{"formula": "Be4CdTe5", "sg": "R3m", "xc": "r2SCAN+rVV10", "computed minimum direct band gap [eV]": 2.20}
{"formula": "RuCrGdO6", "sg": "Cc", "xc": "HSE06", "computed minimum direct band gap [eV]": 2.22}
{"formula": "HgAgSI", "sg": "P212121", "xc": "HSE06", "computed minimum direct band gap [eV]": 2.48, "computed band gap including spin-orbit coupling [eV]": 2.38}
{"formula": "Cu3Zn3As4O16", "sg": "P21/c", "xc": "HSE06", "computed minimum direct band gap [eV]": 3.92}
{"formula": "Mo10Ag6O33", "sg": "P-1", "xc": "r2SCAN+D3", "computed minimum direct band gap [eV]": 2.03}
{"formula": "Hf2CdTeO8", "sg": "Cmmm", "xc": "HSE06", "computed minimum direct band gap [eV]": 4.13, "computed band gap including spin-orbit coupling [eV]": 3.79, "computed lowest direct bandgap including spin-orbit interaction [eV]": 4.14}
{"formula": "clinoenstatite-type MgGeO3", "xc": "GW (G0W0@r2SCAN)", "computed minimum direct band gap [eV]": 5.96, "quasi-particle pole strength at the valence band top": 0.79, "QP weight at the CBM": 0.85, "computed band gap including spin-orbit coupling [eV]": 5.80, "computed lowest direct bandgap including spin-orbit interaction [eV]": 5.96, "measured": "MgGeO3 (Pbca): optical gap = 5.68 eV (polycrystal, 295 K, diffuse reflectance)"}
{"formula": "rhombohedral LaAlO3", "sg": "R-3c", "xc": "HSE06", "computed minimum direct band gap [eV]": 5.37, "measured": "band gap = 5.6 eV (perovskite)"}
{"formula": "DyPmNa2Te4", "sg": "P2/m", "xc": "HSE06", "remark": "4f levels left out", "computed minimum direct band gap [eV]": 1.72, "computed band gap including spin-orbit coupling [eV]": 1.42, "computed lowest direct bandgap including spin-orbit interaction [eV]": 1.42}
{"formula": "ordered In0.25Ga0.75N", "sg": "Cm", "xc": "HSE06", "computed minimum direct band gap [eV]": 2.21, "computed band gap including spin-orbit coupling [eV]": 2.21, "theoretical density [g/cm^3]": 6.39, "energy relative to the most stable decomposition products [meV per atom]": 72, "measured": "In0.25Ga0.75N (alloy, wurtzite, P63mc): band gap = 2.71 eV (film, spectroscopic ellipsometry)"}
{"formula": "Mg2Te2O7", "sg": "Cm", "xc": "HSE06", "computed minimum direct band gap [eV]": 4.72, "computed band gap including spin-orbit coupling [eV]": 4.49, "computed lowest direct bandgap including spin-orbit interaction [eV]": 4.72}
{"formula": "C16H18CuN4O12", "sg": "P-1", "xc": "r2SCAN+rVV10", "computed minimum direct band gap [eV]": 1.37}